{"formula": "ordered Mg0.25Cd0.5Zn0.25Se", "sg": "I-42m", "xc": "r2SCAN+rVV10", "volume [Å³ per atom]": 26.2}
{"formula": "SrZn2Sb2", "sg": "P-3m1", "case": "+2.4% uniaxial deformation along [1-100], cell otherwise fixed", "experimental value": "unstrained SrZn2Sb2 (P-3m1): band gap = 0.27 eV (polycrystal, thermal gap from the Seebeck maximum)", "xc": "rev-vdW-DF2", "calculated band gap [eV]": 0.00}
{"formula": "Y3InO6", "sg": "Cmc21", "xc": "r2SCAN meta-GGA", "remark": "signs depend on the cell's orientation", "ions' part of the Pockels coefficient (r23) [pm/V]": 4.83, "ions' part of the Pockels coefficient (r33) [pm/V]": 3.35, "ions' part of the Pockels coefficient (r13) [pm/V]": -1.47, "ions' part of the Pockels coefficient (r51) [pm/V]": -0.35, "ions' part of the Pockels coefficient (r42) [pm/V]": 0.00}
{"formula": "Ca2AuGe", "sg": "P21/m", "xc": "r2SCAN meta-GGA", "width of hyperbolic range [eV]": 0.28, "mean interband ε2 from 800 to 2500 nm": 17}
{"formula": "ordered KCuSe0.5Te0.5", "sg": "P-6m2", "xc": "DFT (PBEsol)", "remark": "without LO-TO splitting", "highest zone-center phonon [cm⁻¹]": 223}
{"formula": "Al5Sb3Te3", "sg": "Pmm2", "xc": "r2SCAN+rVV10", "elastic constant (C44) [GPa]": 27.4, "elastic constant (C55) [GPa]": 31.7, "elastic constant (C66) [GPa]": 11.8}
{"formula": "titanium phosphide (TiP)", "sg": "P63/mmc", "xc": "r2SCAN meta-GGA", "field gradient Vzz (Ti) [×10²¹ V/m²]": -1.79, "field gradient's asymmetry (Ti)": 0.00, "quadrupole coupling size (Ti) [MHz]": 10.7, "highest NQR line (Ti) [MHz]": 2.29}
{"formula": "CsCuCoF6", "sg": "C2/c", "xc": "r2SCAN meta-GGA", "bulk modulus [GPa]": 55}
{"formula": "Mn3Sn(PO4)6", "sg": "P1", "xc": "r2SCAN+U", "field gradient Vzz (Sn) [×10²¹ V/m²]": 1.33, "field gradient's asymmetry (Sn)": 0.97}
{"formula": "PdGeSe3", "sg": "C2/m", "case": "for T = 600 K", "xc": "r2SCAN+rVV10", "cubic forces at classical thermal displacements percent of harmonic": 24, "four phonon percent of heat carrying phonons scattering": 24, "tunnelling percent of conductivity": 3}
{"formula": "(B2O3)0.384(CaO)0.29(SiO2)0.261(Al2O3)0.065 glass", "xc": "r2SCAN+rVV10", "remark": "a learned potential made the glass", "density [g/cm³]": 2.436, "Young's modulus [GPa]": 57.638, "mean coordination of the cations": 4.091, "mean bond length [Å]": 1.802, "formation energy [eV/atom]": -2.859}
{"formula": "Sr3CaBi12", "sg": "P4/mmm", "case": "interstitial H", "xc": "r2SCAN+rVV10", "binding energy of one added H atom [eV]": -0.71, "volume that one added H atom takes up [Å³]": 8.8, "change of the cell's net moment with one H atom added [μB]": 0.00}
{"formula": "SrLaZn4", "sg": "Pmmm", "xc": "r2SCAN meta-GGA", "plasma frequency [eV]": 4.17, "rms Fermi velocity [×10⁵ m/s]": 4.25, "resistivity times mean free path [×10⁻¹⁶ Ω m²]": 13.3, "lowest plasma frequency [eV]": 3.82, "highest plasma frequency [eV]": 4.73, "resistivity times mean free path along best axis [×10⁻¹⁶ Ω m²]": 10.2}
{"formula": "Zr4Co2N", "sg": "Fd-3m", "xc": "r2SCAN meta-GGA", "volume [Å³ per atom]": 16.1}
{"formula": "BaGeSi", "sg": "Pmn21", "xc": "r2SCAN meta-GGA", "bulk modulus [GPa]": 33}
{"formula": "CaNiP2O7", "sg": "P21/c", "xc": "r2SCAN+U shifted to the HSE06 gap", "onset of direct absorption at 1 per μm [eV]": 5.75, "calculated onset above band gap [eV]": 0.13, "onset of direct absorption at 10 per μm [eV]": 7.78, "direct absorption at 589 nm [per μm]": 0.00, "efficiency of an ideal solar cell 0.5 μm thick by direct absorption [%]": 0.0}